Mg2CdZn2Te5 (I-4m2), 300 K
functional: r²SCAN+rVV10
intragranular κ_lat along the a axis (grain size 100 nm): 3.7 W/m·K
intragrain lattice thermal conductivity along b for a grain size of 100 nm: 3.7 W/m·K
intragrain lattice thermal conductivity along c for a grain size of 100 nm: 1.6 W/m·K

Ca2YScTe4 (P2/m)
functional: r²SCAN+rVV10
plasma frequency ω_p: 3.53 eV
Fermi-surface rms average of v_F: 5.32 ×10⁵ m/s
product of electrical resistivity ρ and carrier mean free path λ: 22.0 ×10⁻¹⁶ Ω m²
lowest plasma frequency ω_p: 2.81 eV
largest principal plasma frequency: 3.93 eV
ρ_0λ along the best axis: 18.3 ×10⁻¹⁶ Ω m²

Zr2CN (R-3m)
functional: DFT (r2SCAN)
mean net atomic charge of Zr from Bader analysis: 2.03 e
mean net atomic charge of C from Bader analysis: -2.15 e
mean net atomic charge of N from Bader analysis: -1.90 e

ZrSiO4 (I41/amd)
functional: MS2
lattice parameter a: 6.626 Å
cell parameter along the c axis: 5.977 Å
measured: a = 6.607 Å (zircon, X-ray diffraction)

L21 Fe2MnSi
functional: DFT (r2SCAN)
Fe RMS displacement per axis at 0 K: 0.037 Å
Mn RMS displacement per axis at 0 K: 0.036 Å
Si RMS displacement per axis at 0 K: 0.045 Å

HgZn6Te7 (P1), neutral Te vacancy (site 2 of 7), 28-atom cell, from the pure elements
functional: PET-MAD-S 1.6+D3(BJ) (machine-learned potential)
energy of formation: 3.51 eV

β-Ag2Te, hole carriers
functional: r²SCAN with spin–orbit coupling
remark: The undoped crystal's own electrons and holes change the coefficient by 10 μV/K or more up to 10²⁰ per cm³ at 300 K, up to 10²⁰ at 600 K and up to 10²⁰ at 900 K, and the second set's often at heavier doping and lower temperature too. Those values hang on the overlap, and on giving electrons and holes the same relaxation time. r2SCAN can close a real gap. HSE06 gives these bands a gap of 0.03 eV
Seebeck coefficient S at T = 300 K and doping concentration 1e+18 cm⁻³: 6 μV/K
Seebeck coefficient S at T = 300 K and doping concentration 1e+19 cm⁻³: 40 μV/K
Seebeck coefficient S at T = 300 K and doping concentration 1e+20 cm⁻³: 145 μV/K
Seebeck coefficient S at T = 300 K and doping concentration 1e+21 cm⁻³: 58 μV/K

Y3GaS6 (Cmc21), (110) surface, ending in S over Y, S and S
functional: DFT (r2SCAN)
surface formation energy: 0.63 J m-2

La2Pd6AsP (Pmmn)
functional: DFT (r2SCAN)
calculated band gap E_g: 0.00 eV

(101) Ag2GaAlS4 surface (I-4)
functional: DFT (r2SCAN)
surface formation energy: 0.47 J m-2

Cu3PSe3S (Cm), electrons
functional: HSE06 with spin–orbit coupling
(S²σ/τ)_max at T = 300 K: 5.1 ×10¹⁰ W/(m K² s)
(S²σ/τ)_max at T = 600 K: 18 ×10¹⁰ W/(m K² s)
(S²σ/τ)_max at T = 900 K: 35 ×10¹⁰ W/(m K² s)

SrCu2Se2 (Pnma)
functional: DFT (r2SCAN)
mean net atomic charge of Sr from Bader analysis: 1.49 e
mean net atomic charge of Cu from Bader analysis: 0.30 e
mean net atomic charge of Se from Bader analysis: -1.05 e

K4ReO4 (C2/m)
functional: DFT (r2SCAN)
magnitude of e²qQ/h at the O site: 2.96 MHz
highest O NQR frequency: 0.849 MHz

Sr2OIBr (Ima2), (100)-plane biaxial strain: +1.5%
functional: DFT (r2SCAN)
lattice parameter a: 6.317 Å
length of lattice vector b: 12.69 Å
cell parameter along the c axis: 7.706 Å
density: 4.279 g cm⁻³
nearest-neighbor distance averaged over all atoms: 2.738 Å
shortest Br–X distance (X in the first shell): 3.177 Å

Mn5GeSi2 (Amm2)
functional: DFT (r2SCAN)
bulk elastic modulus: 142 GPa

KCo2P2 (I4/mmm)
functional: RPA@r²SCAN
remark: doubtful: it includes the strain energy of another functional's geometry
E_form: -0.49 eV atom⁻¹

MnRh2In (P4/mmm), (001)-plane biaxial strain: +2%
functional: hybrid DFT (HSE06)
electronic density of states near the Fermi level (within about 0.2 eV): 0.206 states/eV per atom
spin polarization near E_F: -14.38 %
max. atomic spin moment m_s: 4.346 μ_B
energy difference ΔE with respect to the unstrained lattice: 9.891 meV/atom
mean in-plane stress (negative in compression): 4.992 GPa

C49 TiSi2 (Cmcm)
functional: DFT (r2SCAN)
compressive thermal stress along a per unit temperature rise in a fixed cell at 300 K: 4.2 MPa/K
∂P_b/∂T at constant strain at 300 K: 3.2 MPa/K
∂P_c/∂T at constant strain at 300 K: 3.7 MPa/K

Nb2MnRu (Fm-3m)
functional: hybrid DFT (HSE06)
lowest optical phonon frequency at Γ (imaginary shown as negative): 188.8 1/cm

SrZnOS (P63mc), constrained to the BaZnOS lattice
functional: BLYP
calculated E_g^dir: 2.267 eV

Sc2FeSnSi (C2/m)
functional: hybrid DFT (HSE06)
calculated band gap E_g: 0.00 eV

LaNbO4 (Cmc21)
functional: DFT (r2SCAN)
principal component of the electric field gradient at the lanthanum site: 20.2 ×10²¹ V/m²
La-site field-gradient asymmetry parameter: 0.06
magnitude of e²qQ/h at the La site: 100 MHz
highest La NQR frequency: 21.5 MHz
principal component of the electric field gradient at the niobium site: -5.74 ×10²¹ V/m²
Nb-site field-gradient asymmetry parameter: 0.51
measured: LaNbO4 (C2/c): field gradient asymmetry 0.44 (for La, by nuclear magnetic resonance, on a powder), quadrupole coupling 36 MHz (for La, for ¹³⁹La, by nuclear magnetic resonance, on a powder)

Ba2CrTiSe6 (P-3m1)
functional: r²SCAN+rVV10
magnitude of e²qQ/h at the Cr site: 3.62 MHz
highest Cr NQR frequency: 1.81 MHz
principal component of the electric field gradient at the titanium site: -2.17 ×10²¹ V/m²
Ti-site field-gradient asymmetry parameter: 0.00
magnitude of e²qQ/h at the Ti site: 12.9 MHz
highest Ti NQR frequency: 2.77 MHz

LaAl3N4 (I-42m)
functional: DFT (r2SCAN)
E_form: -1.33 eV atom⁻¹

La2Pt4Ga3Si (P-4m2)
functional: DFT (r2SCAN)
principal component of the electric field gradient at the lanthanum site: 3.54 ×10²¹ V/m²
La-site field-gradient asymmetry parameter: 0.05
magnitude of e²qQ/h at the La site: 17.6 MHz
highest La NQR frequency: 3.78 MHz
principal component of the electric field gradient at the silicon site: -1.69 ×10²¹ V/m²
Si-site field-gradient asymmetry parameter: 0.00

LaRuH5 (P21/m)
functional: DFT (r2SCAN)
occupation n_1s per H atom: 1.1
H 1s-band center vs. E_F (occupied states): -5.77 eV

TlMn2Se4 (P2/m)
functional: r²SCAN+rVV10
average Bader volume per Tl atom: 31.4 Å^3
average Bader volume per Mn atom: 10.6 Å^3
average Bader volume per Se atom: 29.5 Å^3

La3Zn8 (Immm)
functional: DFT (r2SCAN)
elastic stiffness constant C44: 32.0 GPa
elastic stiffness constant C55: 29.2 GPa
elastic stiffness constant C66: 20.6 GPa

Y4PdPtN4 (Cmmm)
functional: hybrid DFT (HSE06)
calculated band gap E_g: 0.00 eV

In2HfS3 (P21/m), holes
functional: HSE06 with spin–orbit coupling
(S²σ/τ)_max at T = 300 K: 6.6 ×10¹⁰ W/(m K² s)
(S²σ/τ)_max at T = 600 K: 12 ×10¹⁰ W/(m K² s)
(S²σ/τ)_max at T = 900 K: 16 ×10¹⁰ W/(m K² s)

La3SbS6 (Cmc21), substitutional zirconium on the lanthanum site, on the 8b lattice site at 0.19, 0.4, 0.08
functional: r²SCAN+rVV10 with HSE06 band edges
number of unpaired electrons in the +1 charge state: 0.00
number of unpaired electrons in the 0 charge state: 1
number of unpaired electrons in the -1 charge state: 0.00

BaF3 (P21/m)
functional: DFT (r2SCAN)
DOS effective mass m_d* of the conduction band: 7.9 mₑ
effective DOS N_c (T = 300 K): 5.6e+20 cm^-3
E(next same-spin CB) − E(lowest CB): 0.00 eV
hole effective mass m_h*: 8.9 mₑ
density-of-states mass m_d* for holes: 13 mₑ
effective density of states for holes at T = 300 K: 1.2e+21 cm^-3